Simulation summary

[PBEsol+DMFT] PtV₂S₆ (space group No. 12): Sommerfeld constant = 5.058 mJ/(mol K²)
[r2SCAN] MgCoSi₃ (space group No. 65): E_hull = 138 meV/atom, cohesive energy E_c = 4.25 eV atom⁻¹, electronic density of states at the Fermi level N(E_F) = 0.38 per eV per atom, bare Sommerfeld coefficient = 4.40 mJ/(mol K²), density ρ = 3.68 g/cc
[r2SCAN] Eu₂(CN₂)Cl₂ (space group No. 12): phonon contribution to the entropy (T = 50 K) = 25.9 J/(mol K), phonon contribution to the entropy (T = 100 K) = 74.2 J/(mol K), phonon contribution to the entropy (T = 200 K) = 151.9 J/(mol K), phonon contribution to the entropy (T = 298 K) = 205.8 J/(mol K), phonon contribution to the entropy (T = 600 K) = 311.5 J/(mol K), phonon contribution to the entropy (T = 1000 K) = 394.8 J/(mol K)
[PBEsol+DMFT] CoNi₄ (space group No. 166), +1.2% uniaxial strain along [0001]: Sommerfeld constant = 83.05 mJ/(mol K²)
[r2SCAN] La₈C₃N (space group No. 186): E_hull = 72 meV/atom, cohesive energy E_c = 5.28 eV atom⁻¹, electronic density of states at the Fermi level N(E_F) = 0.49 per eV per atom, bare Sommerfeld coefficient = 13.8 mJ/(mol K²), density ρ = 6.11 g/cc
[r2SCAN+rVV10, harmonic] Sn₅Se₇ (space group No. 12): first phonon band gap edge ratio from r2SCAN (upper/lower, 1 when there is no gap) = 1, E_ZPE (r2SCAN) = 20.9 meV/atom, S_vib(298 K, r2SCAN) = 526 J/(mol K)
[PBEsol+DMFT] ZrVGe (space group No. 139): Sommerfeld constant = 5.112 mJ/(mol K²)
[r2SCAN] Sr2Au3Ge (space group Pmm2): E_hull = 25 meV/atom, cohesive energy E_c = 3.70 eV atom⁻¹, electronic density of states at the Fermi level N(E_F) = 0.34 per eV per atom, bare Sommerfeld coefficient = 4.86 mJ/(mol K²), density ρ = 9.27 g/cc, energy of formation including the spin-orbit interaction = -0.750 eV atom⁻¹
[PET-MAD, harmonic, at constant volume, on a structure that the potential relaxed and DFT didn't] Ca2Pd2O5 (space group Pm): harmonic heat capacity at 298 K by a learned potential = 175.5 J/(mol K)
[r2SCAN+rVV10] CsNaPH (space group No. 156): Cv (T = 50 K) = 37.2 J/(mol K), Cv (T = 100 K) = 60.4 J/(mol K), Cv (T = 200 K) = 78.4 J/(mol K), Cv (T = 298 K) = 84.8 J/(mol K), Cv (T = 600 K) = 90.8 J/(mol K), Cv (T = 1000 K) = 94.4 J/(mol K)
[r2SCAN] LaScAu (space group No. 129): E_hull = 0.0 meV/atom, cohesive energy E_c = 4.48 eV atom⁻¹, electronic density of states at the Fermi level N(E_F) = 0.88 per eV per atom, bare Sommerfeld coefficient = 6.18 mJ/(mol K²), density ρ = 7.95 g/cc, energy of formation including the spin-orbit interaction = -0.730 eV atom⁻¹
[r2SCAN] Sc₆Ga₃Al (space group No. 11): E_hull = 87 meV/atom, cohesive energy E_c = 4.13 eV atom⁻¹, electronic density of states at the Fermi level N(E_F) = 0.62 per eV per atom, bare Sommerfeld coefficient = 14.6 mJ/(mol K²), density ρ = 4.21 g/cc
[PBEsol+DMFT] CoNi₅ (space group No. 10): Sommerfeld constant = 149.94 mJ/(mol K²)
[PBEsol+DMFT] Ru₂Co₂Ag (space group No. 107), on the lattice of Ru2Co2Cu: Sommerfeld constant = 22.915 mJ/(mol K²)
[PBEsol+DMFT] WPt₂Ni (space group No. 139): Sommerfeld constant = 6.604 mJ/(mol K²)
[r2SCAN] La₂Pt₃ZnGe₄ (space group No. 115): E_hull = 0.0 meV/atom, cohesive energy E_c = 5.14 eV atom⁻¹, electronic density of states at the Fermi level N(E_F) = 0.36 per eV per atom, bare Sommerfeld coefficient = 8.5 mJ/(mol K²), density ρ = 10.39 g/cc, energy of formation including the spin-orbit interaction = -0.945 eV atom⁻¹
[PBEsol+DMFT] TiV2C2, (11-20) film, about 7 Å thick (on the ordered crystal's own axes): Sommerfeld constant = 10.550 mJ/(mol K²)
[r2SCAN] ScHf₄N₅ (space group No. 87): Cv (T = 50 K) = 35 J/(mol K), Cv (T = 100 K) = 87 J/(mol K), Cv (T = 200 K) = 157 J/(mol K), Cv (T = 298 K) = 196 J/(mol K), Cv (T = 600 K) = 234 J/(mol K), Cv (T = 1000 K) = 243 J/(mol K)
[r2SCAN] SrZn₃Al₄ (space group No. 123): E_hull = 22 meV/atom, cohesive energy E_c = 2.78 eV atom⁻¹, electronic density of states at the Fermi level N(E_F) = 0.25 per eV per atom, bare Sommerfeld coefficient = 4.80 mJ/(mol K²), density ρ = 4.23 g/cc
[r2SCAN+U+rVV10] TlSrFe₂Cl₈ (space group No. 12): E_hull = 108 meV/atom, electronic density of states at the Fermi level N(E_F) = 0.70 per eV per atom, bare Sommerfeld coefficient = 19.9 mJ/(mol K²), density ρ = 3.24 g/cc, energy of formation including the spin-orbit interaction = -1.454 eV atom⁻¹
[PBEsol] ScZr₃N (space group No. 221): minimum optical phonon frequency ω_min at the Γ point (imaginary modes negative) = 149.7 cm^-1, mean coefficient of linear thermal expansion at room temperature = 5.915 ppm/°C, average Grüneisen parameter at room temperature = 1.151, C_p at room temperature = 114.50 J/(mol K), entropy at 298.15 K = 146.50 J/(mol K)
[r2SCAN+U] Ni₂PuO₆ (space group No. 58): E_hull = 216 meV/atom, electronic density of states at the Fermi level N(E_F) = 0.30 per eV per atom, bare Sommerfeld coefficient = 6.30 mJ/(mol K²), density ρ = 7.47 g/cc, DOS at the Fermi level (SOC included) = 0.32 per eV per atom
[PBEsol+DMFT] Pt₄NiCu₅ (space group No. 123), +2% biaxial strain in the (001) plane: Sommerfeld constant = 26.99 mJ/(mol K²)
[r2SCAN, quasi-harmonic to first order, at constant pressure, with the electrons' part, if any] titanium(IV) oxide-II (TiO2): heat capacity at constant pressure at room temperature (r2SCAN) = 56.1 J/(mol K); vs experiment: TiO2 (tetragonal): heat capacity = 56.7 J/(mol K) (311 K)
[r2SCAN+rVV10] amorphous carbon-hydrogen (64 at.% C and 36 at.% H, 2.627 g/cc) (remark: a learned potential made the glass; the glass is under strong stress): S_vib(300 K) = 0.374 k_B per atom, zero-point energy (ZPE) = 236 meV/atom
[r2SCAN with the coupling to phonons] B1 scandium monosulphide: γ (r2SCAN, with SOC correction if any) = 4.56 mJ/(mol K²); vs experiment: Sommerfeld coefficient = 5.16 mJ/(mol K²) (below 9 K, from the specific heat, on a polycrystal)
[r2SCAN] Ni₅CuGe₂ (space group No. 55): E_hull = 19 meV/atom, cohesive energy E_c = 4.57 eV atom⁻¹, electronic density of states at the Fermi level N(E_F) = 0.42 per eV per atom, bare Sommerfeld coefficient = 7.92 mJ/(mol K²), density ρ = 9.31 g/cc
[r2SCAN+U] NbVO₄ (space group No. 12): phonon contribution to the entropy (T = 50 K) = 3.6 J/(mol K), phonon contribution to the entropy (T = 100 K) = 19.8 J/(mol K), phonon contribution to the entropy (T = 200 K) = 63.0 J/(mol K), phonon contribution to the entropy (T = 298 K) = 103.2 J/(mol K), phonon contribution to the entropy (T = 600 K) = 191.4 J/(mol K), phonon contribution to the entropy (T = 1000 K) = 263.4 J/(mol K)
[r2SCAN] CaPt₂Si (space group No. 180): E_hull = 12 meV/atom, cohesive energy E_c = 5.60 eV atom⁻¹, electronic density of states at the Fermi level N(E_F) = 0.38 per eV per atom, bare Sommerfeld coefficient = 3.56 mJ/(mol K²), density ρ = 9.86 g/cc, energy of formation including the spin-orbit interaction = -1.043 eV atom⁻¹
[r2SCAN] gadolinium stannate (Gd₂Sn₂O₇) (space group No. 227): phonon contribution to the entropy (T = 50 K) = 16 J/(mol K), phonon contribution to the entropy (T = 100 K) = 60 J/(mol K), phonon contribution to the entropy (T = 200 K) = 153 J/(mol K), phonon contribution to the entropy (T = 298 K) = 230 J/(mol K), phonon contribution to the entropy (T = 600 K) = 397 J/(mol K), phonon contribution to the entropy (T = 1000 K) = 531 J/(mol K); vs experiment: standard entropy = 260.1 J/(mol K) (powder, 298.15 K, relaxation and adiabatic calorimetry)
[r2SCAN] CuMnVS₄ (space group No. 74): Cv (T = 50 K) = 28.0 J/(mol K), Cv (T = 100 K) = 83.3 J/(mol K), Cv (T = 200 K) = 138.6 J/(mol K), Cv (T = 298 K) = 156.8 J/(mol K), Cv (T = 600 K) = 170.1 J/(mol K), Cv (T = 1000 K) = 172.9 J/(mol K)
[r2SCAN] Y₅ZnSi₂ (space group No. 140): E_hull = 44 meV/atom, cohesive energy E_c = 4.51 eV atom⁻¹, electronic density of states at the Fermi level N(E_F) = 0.70 per eV per atom, bare Sommerfeld coefficient = 13.28 mJ/(mol K²), density ρ = 4.69 g/cc